DFT results

At the HSEsol level, Ti2GeC MAX phase (space group P63/mmc) shows a C33 of 336 GPa, a C44 of 143 GPa and a C66 of 121 GPa.
At the r2SCAN0 level, rock salt RbCl shows a C33 of 40.7 GPa, a C44 of 4.9 GPa and a C66 of 4.9 GPa. Experimentally, it has a C44 of 4.93 GPa (NaCl structure, single crystal, 4.2 K, adiabatic).
According to r2SCAN, CsZnAs (space group P63/mmc, hexagonal) has a C33 of 56.51 GPa, a C44 of 14.97 GPa, a ν (Hill average) of 0.221, a polycrystalline longitudinal sound velocity of 3.628 km/s, a polycrystalline shear wave velocity of 2.172 km/s and a θ_D from the mean sound velocity of 228.6 K.
According to BEEF-vdW, sphalerite-type CdSe has a C33 of 52.0 GPa, a C44 of 19.8 GPa and a C66 of 19.8 GPa.
According to HSE06+D3, cubic NbN has a C33 of 862 GPa, a C44 of 96.3 GPa and a C66 of 96.3 GPa. In the lab, NbN (Fm-3m) shows a C44 of 117 GPa (295 K, neutron scattering).
At the PBEsol level, Mo3Cu2Al (space group P4/mmm, tetragonal) shows a C33 of 272.2 GPa, a C44 of 120.6 GPa, a free-carrier plasma energy averaged over all directions of 5.081 eV, a Drude plasma frequency for light polarized in the basal plane of 5.921 eV, a Drude ħω_p (c-axis component) of 2.708 eV and a direction-averaged ρλ of 10.24 10⁻¹⁶ Ω m².
According to RPBE, Eu3Fe5O12 (space group Ia-3d, cubic) has a C33 of 189 GPa, a C44 of 54.5 GPa and a C66 of 54.5 GPa. Experimentally, Eu3Fe5O12 (Ia-3d) has a C44 of 76.2 GPa (garnet).
At the PBEsol level, Ca2Ir4InGe3 (space group P-4m2, tetragonal) shows a C33 of 209.1 GPa, a C44 of 35.35 GPa, a ν (Hill average) of 0.369, a polycrystalline longitudinal sound velocity of 4.292 km/s, a polycrystalline shear wave velocity of 1.955 km/s and a θ_D from the mean sound velocity of 248.4 K.
According to PBEsol, Na3IF2 (space group P-3m1) has a C33 of 36.61 GPa, a C44 of 18.94 GPa, a ν (Hill average) of 0.286, a polycrystalline longitudinal sound velocity of 3.749 km/s, a polycrystalline shear wave velocity of 2.054 km/s and a θ_D from the mean sound velocity of 257.5 K.
At the PBE+U level, Ca4Al6WO16 (space group I-43m, cubic) shows a C33 of 106 GPa, a C44 of 51.8 GPa and a C66 of 51.8 GPa.
At the SOGGA level, K5PS (space group P4/mmm, tetragonal) shows a C33 of 27.48 GPa, a C44 of 14.37 GPa, a ν (Hill average) of 0.242, a polycrystalline longitudinal sound velocity of 4.159 km/s, a polycrystalline shear wave velocity of 2.426 km/s and a θ_D from the mean sound velocity of 254.2 K.
According to HSE06, TiTa3C2P2 (space group P3m1) has a C33 of 452.4 GPa, a C44 of 223.6 GPa, a ν (Hill average) of 0.222, a polycrystalline longitudinal sound velocity of 6.642 km/s, a polycrystalline shear wave velocity of 3.970 km/s and a θ_D from the mean sound velocity of 555.1 K.
At the PBEsol level, tetragonal WSi2 shows a C33 of 564 GPa, a C44 of 211 GPa and a C66 of 213 GPa. In the lab, it shows a C33 of 552.3 GPa, a C44 of 211.6 GPa and a C66 of 217.5 GPa.
According to PBEsol, CaScLi2Ga2 (space group P-3m1, trigonal) has a C33 of 69.57 GPa, a C44 of 20.09 GPa, a ν (Hill average) of 0.233, a polycrystalline longitudinal sound velocity of 4.870 km/s, a polycrystalline shear wave velocity of 2.875 km/s and a θ_D from the mean sound velocity of 348.6 K.
According to PBE, BaMnF4 (space group Cmc21, orthorhombic) has a C33 of 67.9 GPa, a C44 of 15.7 GPa and a C66 of 19.2 GPa.